DFT results

Mo3VS3Se5 (No. 156), Ti-for-Mo substitution (site 1 of 3), 1 out of 9 by r²SCAN+rVV10 => lattice constant a 3.278 Å, lattice constant c 25.34 Å, mean distance from the doped site to its 6 nearest neighbours 2.485 Å, change in volume per atom 0.510 %
Gd2CN2O2 (P-3m1), +0.75% biaxial strain in the (0001) plane by PBEsol => lattice constant a 3.781 Å, lattice constant c 8.115 Å, density 6.388 g/cm³, mean distance to the nearest neighbour 1.824 Å, shortest distance from C to its first shell of neighbours 1.234 Å, longest distance from C to its first shell of neighbours 1.234 Å; vs lab value: unstrained Gd2CN2O2 (P-3m1): a = 3.781 Å (powder X-ray diffraction)